Computed values

A two-dimensional structure of Bi$_{4}$Sb$_{2}$Se$_{4}$Te$_{5}$ [Cm] (number of layers: 1) was studied in HSEsol (remark: doubtful), where its surface electron affinity equals 4.6 eV.
Within r2SCAN+rVV10, HoSmS$_{2}$Br$_{2}$ [Pmm2] (remark: 4f levels left out) is found to have an energy above hull of 34 meV/atom and a density of 5.06 g/cm³.
Within r2SCAN+U, CoLuO$_{3}$ perovskite [Pnma] is found to have an electron mass (along a) of 1.0 m_e, an electron mass (along c) of 1.0 m_e and an electron mass (along b) of 17 m_e.
Within r2SCAN+rVV10, P63/mmc NbSe2(0001) on Pnma Fe3C(110) is found to have a shortest distance across of 2.45 Å and a contact potential of 1.27 eV.
Within DFT (LDA), α-O [C2/m] (initially C2/m) is found to have a volume of 15 Å³/atom.
Ga$_{2}$MnV$_{3}$C$_{2}$ [P3m1] was studied in DFT (r2SCAN), where its site moments (Mn) equals 2.58 μB.
Within DFT (r2SCAN), PaC2 [I4/mmm] is found to have a reflectance (450 nm) of 32 %, a reflectance (550 nm) of 39 %, a reflectance (633 nm) of 42 % and a reflectance (650 nm) of 42 %.
AlCu$_{5}$Si [Cmcm] was studied in DFT (r2SCAN), where its volume equals 12 Å³/atom.
SeO$_{3}$ [P6$_{3}$22] was studied in PET-OMat-S (machine-learned potential), where its volume equals 10 Å³/atom. In experiments on SeO3 (P-421c), the volume is 15.32 Å³/atom (diffraction).
Within HSE12s, Sn$_{2}$Au$_{3}$Co$_{3}$ [Pm] (+2% [010] uniaxial strain) is found to have a density of states within about 0.4 eV of the Fermi level of 0.247 states/eV per atom and a largest spin moment on one atom of 1.984 μB.
Cd$_{5}$LiAs$_{3}$Se [Ibca] (temperature: 300) was studied in r2SCAN+rVV10, where its lattice thermal conductivity in its best direction at 300 K by the Boltzmann equation in r2SCAN equals 0.57 W/(m K), its mean lattice thermal conductivity with one isotope of each element at 300 K by the Boltzmann equation in r2SCAN equals 0.49 W/(m K), its share of the heat-carrying phonons' scattering that is by four-phonon collisions at 300 K by the Boltzmann equation in r2SCAN equals 18.2 %, its free path beyond which half of the heat is carried at 300 K by the Boltzmann equation in r2SCAN equals 31.7 nm, its lattice thermal conductivity along a at 300 K by the Boltzmann equation in r2SCAN equals 0.48 W/(m K) and its lattice thermal conductivity along b at 300 K by the Boltzmann equation in r2SCAN equals 0.57 W/(m K).
Within DFT (r2SCAN), Ga$_{2}$In$_{9}$Mg [P4/mmm] is found to have an electrons per atom (filled shells, Ga 4p) of 1.7 and a band centre from the Fermi level (filled shells, Ga 4p) of -3.57 eV.
Be vacancy in Be2SnGeP4 [I-4] (site 2c at 0 0.5 0.25) was studied in r2SCAN with HSE06 band edges (remark: further charges may be stable), where its zero phonon line (electron capture at charge -1) equals 0.85 eV, its relaxation energy (electron capture at charge -1) equals 0.18 eV, its mean phonon energy (electron capture at charge -1) equals 39 meV, its lower bound on the Huang Rhys factor (electron capture at charge -1) equals 4.5, its classical barrier to nonradiative capture (electron capture at charge -1) equals 0.64 eV and its emission peak if radiative (electron capture at charge -1) equals 0.68 eV.
Within r2SCAN+rVV10, C$_{8}$H$_{12}$CuN$_{6}$O$_{6}$S$_{2}$ [P2$_{1}$/c] is found to have an energy above hull of 465 meV/atom, a cohesive energy of 4.31 eV/atom and a density of 1.88 g/cm³.
Within DFT (r2SCAN), Ti2FeCoRh2Al2 [P-4m2] is found to have an electrons per atom (filled shells, Ti 3d) of 2.8, a band centre from the Fermi level (filled shells, Ti 3d) of -2.75 eV, an electrons per atom (filled shells, Fe 3d) of 7.0, a band centre from the Fermi level (filled shells, Fe 3d) of -1.77 eV, an electrons per atom (filled shells, Co 3d) of 7.9 and a band centre from the Fermi level (filled shells, Co 3d) of -2.33 eV.
Within r2SCAN shifted to the HSE06 gap, Al$_{2}$Ag$_{2}$TeS$_{3}$ [C2] is found to have a refractive index at 589 nm (along a) of 2.49, a refractive index at 589 nm (along b) of 2.53 and a refractive index at 589 nm (perpendicular to the ab plane) of 2.59.